Compound, Symmetry, Case, Theory, Remark, Result, measured
PtScSi, "Pnma, No. 62", -, r2SCAN meta-GGA, -, 44 component of the elastic stiffness tensor in Voigt notation 93.8 GPa; 55 component of the elastic stiffness tensor in Voigt notation 70.1 GPa; 66 component of the elastic stiffness tensor in Voigt notation 43.4 GPa, -
FeRhZr4, "P4/mcc, No. 124", -, r2SCAN meta-GGA, -, ⟨q_Bader⟩(Zr) 0.95 e; ⟨q_Bader⟩(Fe) -1.87 e; ⟨q_Bader⟩(Rh) -1.94 e, -
ScSi (010) contact on CuAlSe2 (110), -, -, r2SCAN+rVV10 with HSE06 band edges, this method failed a lab check: a barrier's change between two metals on one substrate, n-type Schottky barrier height 1.05 eV; p-type Schottky barrier height 1.26 eV, -
"Si(001)/CoSi2(001) heterointerface having a half plane of Co atoms, with As atoms occupying Si sites", -, 1.69×10¹⁴ per cm², HSE06 hybrid DFT, a nearly equal site gives another shift; an idealized interface; the same calculation in r2SCAN failed its lab check, electron barrier height 0.50 eV; Schottky barrier height for holes 0.66 eV, -
BaIn2Se4, I422, -, r2SCAN+rVV10, -, "selenium 4p band centre (filled states only, valence band top at zero) -1.50 eV", -
CsCl-type LaAg, Pm-3m, -, DFT-LDA, -, aggregate shear modulus 14.1 GPa; effective isotropic Young modulus Y 39.5 GPa; orientation-averaged Poisson's ratio 0.399; elastic constant C11 73.0 GPa; elastic constant C12 60.7 GPa; elastic constant C13 60.7 GPa, "C11 60.3 GPa (270 K, elastic constant measurement), C12 43.2 GPa (270 K, elastic constant measurement)"
FeLaRhSi2, "I-4m2, No. 119", -, r2SCAN+SOC, -, magnetocrystalline anisotropy energy per unit volume -1.26 MJ/m³; E_MCA -0.68 meV per magnetic atom, -
In4ScY3, "P4/mmm, No. 123", "neutral V_Y (14-fold site), 32-atom cell, from the pure elements", DFT (PBEsol), -, defect formation energy 1.63 eV, -
DyPtSn, P-62m, -, r2SCAN meta-GGA, -, ρλ product along the least favorable axis 48.9 ×10⁻¹⁶ Ω m², -
"a-SiLaZrON (18.8 at.% Si, 9 at.% La, 8.3 at.% Zr, 56.2 at.% O and 7.7 at.% N)", -, -, r2SCAN+rVV10, a learned potential made the glass, harmonic phonon specific heat at 500 K 0.592 J g⁻¹ K⁻¹; harmonic phonon specific heat at 600 K 0.621 J g⁻¹ K⁻¹, -
Bi4In4Sr3, "Immm, No. 71", -, r2SCAN+rVV10, -, Im ε_inter at ħω = 0.5 eV 34; Im ε_inter at ħω = 0.75 eV 34; Im ε_inter at ħω = 1 eV 27; Im ε_inter at ħω = 1.25 eV 29; Im ε_inter at ħω = 1.5 eV 23; Im ε_inter at ħω = 2 eV 21, -
BiIr2O6, "P-31m, No. 162", -, r2SCAN meta-GGA, -, net spin moment 0.00 μB/atom, -
CoGe, "Pnma, No. 62", -, r2SCAN meta-GGA, -, compression modulus 149 GPa, -
"largely disordered LaMo/Al2O3 gate stack, with 7 interfacial O atoms per nm²", -, -, r2SCAN meta-GGA, a learned potential made the glass; this method failed its lab check, effective work function (EWF) 2.956 eV, -
Mo3Si3Tc2, "I4/m, No. 87", -, r2SCAN meta-GGA, -, shear modulus G 106 GPa; E 281 GPa, -
Ba2CaPbTe4, "P2/m, No. 10", -, SevenNet-l3i5 (machine-learned potential), -, compression modulus 30 GPa, -
Hf2ZrPt4Sb4, I-42m, holes, HSE06+SOC, -, (S²σ/τ)_max at T = 300 K 13 ×10¹⁰ W/(m K² s); (S²σ/τ)_max at T = 600 K 33 ×10¹⁰ W/(m K² s); (S²σ/τ)_max at T = 900 K 49 ×10¹⁰ W/(m K² s), -
MoSi2-type Au2Al, I4/mmm, +1% biaxial strain in the (001) plane, EAM (force field), -, lowest ω_opt(Γ) (< 0 if imaginary) 93.67 cm-1, -
BiO3Sr, "C2/m, No. 12", -, r2SCAN meta-GGA, -, lattice parameter a 10.38 angstrom; lattice constant b 6.053 angstrom; lattice parameter c 6.073 angstrom; calculated density 7.295 g/cc; average nearest-neighbor distance ⟨d_NN⟩ 2.219 angstrom; β (conventional cell) 124.7 °, -
NiCuAu, C2/m, -, r2SCAN meta-GGA, -, mean atomic volume 13.2 Å³/atom, -
CsTlCdCl6, P312, -, HSE06 hybrid DFT, -, calculated VBM–CBM gap 3.74 eV, -
KPd2F5, Pnma, -, r2SCAN meta-GGA, -, average Bader volume of K 20.2 Å3; average Bader volume of Pd 15.6 Å3; average Bader volume of F 14.0 Å3, -
Pm-3m PrHg(100) on Fm-3m NiO(100), -, -, r2SCAN+rVV10 with HSE06 band edges, this method failed a lab check: a barrier's change between two metals on one substrate; 4f levels left out, n-type Schottky barrier height 2.41 eV; p-type Schottky barrier height 2.22 eV, -
Bi3GaS6, "Cmc21, No. 36", -, HSE06 hybrid DFT, -, calculated VBM–CBM gap 2.14 eV, -